DFT results

Li(110) on MgAl2O4(001) (spinel structure); r2SCAN+rVV10 (remark: this method failed its lab check); ideal work of separation 0.75 J/m²; work of adhesion (capped at twice the metal surface energy) 0.75 J/m²
monoclinic samarium orthoniobate [No. 15]; an optimally tuned hybrid (remark: 4f levels left out); calculated E_gap 5.83 eV; vs lab value: band gap 4.95 eV (monoclinic fergusonite, powder, UV-vis diffuse reflectance)